Simulation summary

PBEsol gives CuGa3Sb2Te2 (P-4m2) a lowest ω_opt(Γ) (< 0 if imaginary) of 45.47 cm^-1, a mean phonon thermal conductivity κph at a temperature of 300 K of 15.41 W/m-K, a lattice thermal conductivity perpendicular to the c axis at 300 K of 16.20 W/m-K and a mean phonon thermal conductivity κph at 300 K, excluding phonon-isotope scattering of 15.76 W/m-K.

r2SCAN gives Cu₂AsO₄Cl (P2₁/m) (evaluated at temperature T = 300 K) a median vg of heat-carrying phonons along the direction of lowest κ of 1.5 km/s and a median lifetime of heat-carrying phonons along the direction of lowest thermal conductivity of 7.0 ps.

r2SCAN predicts that AlAuY (Pnma) has an E_f of -0.9 eV per atom.

r2SCAN gives Ni₄DyP₂ (P4₂/mnm) a product of resistivity and electron mean free path along the least favourable axis of 19.2 ×10⁻¹⁶ Ω m².

r2SCAN predicts that a (1 0 0) slab of NiCoAs₄ (P2/m) (half a plane of Ni termination above As) has a surface energy σ of 1.3 J/m².

r²SCAN+rVV10 predicts that Ba₄RbSb₃O (I4/mcm) has a phonon cutoff frequency of 327 cm^-1, a frequency of the highest longitudinal optical (LO) mode at the Γ point of 325 cm^-1, a mean phonon frequency of 106 cm^-1, a first-moment Debye temperature of 203 K, a maximum phonon gap width Δω_max of 99 cm^-1 and a zero-point energy correction of 19.7 meV/atom.

r²SCAN+U gives Mn₃ZnF₈ (C222) (evaluated at temperature T = 300 K) an upper cut-off frequency enclosing 50% of the integrated spectral thermal conductivity κ(ω) of 51 cm^-1 and an upper cut-off frequency enclosing 90% of the integrated spectral thermal conductivity κ(ω) of 154 cm^-1.

r2SCAN gives Ga₇CuBa₂ (P4̄m2) a mean atomic volume of 22 Å3/atom.

r2SCAN gives La3IrIn5 (P-62m) a Fermi-level density of states of 0.46 per eV per atom.

PBEsol gives CoCu₂Ba₂O₂Se₂ (I4/mmm) a lowest ω_opt(Γ) (< 0 if imaginary) of 61.06 cm^-1.

r2SCAN predicts that VNb₂TaTe₈ (R3m) has a second-highest principal plasma energy divided by the highest of 1, a solar absorptance of a flat surface of 64 %, a daylight transmittance at a film thickness of 10 nm of 40 %, a −ε′/ε″ (633 nm) of 0.00, an optical reflectance for 633 nm light of 35 % and a reflectance difference between polarizations at 633 nm of 8 points.

r2SCAN predicts that Zr₄C₃ (C2/m) has a phonon energy ħω below which 50% of the resistivity ρ(77 K) arises of 22 meV.

r2SCAN gives AlTi₄C₂Se (P6̄m2) a bulk modulus B of 155 GPa.

PBEsol+DMFT at 300 K with a fixed double counting gives FeNbB₂ (Pnma) (double counting: fixed, bands: pbesol, kelvin: 300) a share of the density of states projected onto magnetic ions at the poorer gap edge in dynamical mean-field theory (0 if there is no gap or a wide band sets it) of 0.00 %.

r²SCAN+rVV10 predicts that PtO₂ (R3̄m) has an average Bader charge of Pt of 1.60 e and an average Bader charge of O of -0.80 e.

r²SCAN+SOC gives CeLi₂N₂ (P3̄m1) (remark: The undoped crystal's own electrons and holes change the coefficient by 10 μV/K or more up to 10¹⁸ per cm³ at 900 K, and the second set's often at heavier doping and lower temperature too. Those values hang on the gap, and on giving electrons and holes the same relaxation time. r2SCAN usually makes a gap too narrow. HSE06 gives these bands a gap of 2.68 eV) a ni at 900 K of 2.4e+17 cm^-3.

When Na2Si2O5 (P21/c) is measured, the volume is 13.09 Å³/atom (diffraction). r2SCAN gives Na₂Si₂O₅ (P2₁/c) a mean atomic volume of 13 Å3/atom.

r²SCAN+rVV10 gives C₈H₈N₆NiS₂ (P2₁/c) a mean atomic volume of 11 Å3/atom.

PBEsol+DMFT predicts that Fe4PtNi (P2/m) has a largest paramagnetic-state d-shell local moment at long times of 1.911 μ_B, a largest instantaneous d-shell magnetic moment of 2.451 μ_B and a quasiparticle mass renormalization of 4.102.

DD-RSH-CAM predicts that Ba replacing K (Ba_K) in AlLiK₂H₆ (R3̄m) (Wyckoff position 6c at (0, 0, 0.13)) has a (1+/0) defect level above the top of the valence band of 5.06 eV and a (1+/0) defect level below the bottom of the conduction band of 0.10 eV.

HSE06 gives C12H13N3O2S (P-1) a calculated direct band gap of 4.03 eV and a calculated Eg (with SOC) of 3.76 eV.

r2SCAN predicts that GaTi₄PN₂ (P6̄m2) has an average Bader charge of Ti of 1.54 e, an average Bader charge of Ga of -1.01 e, an average Bader charge of P of -1.37 e and an average Bader charge of N of -1.89 e.

PBEsol+DMFT gives RuLiF₆ (P312) (ε_biax = +1% in the (112̄0) plane) a largest paramagnetic-state d-shell local moment at long times of 2.599 μ_B and a largest instantaneous d-shell magnetic moment of 2.830 μ_B.

r²SCAN+rVV10 gives C₆H₈AgN₃O₂ (P2₁) an E_f of -0.3 eV per atom.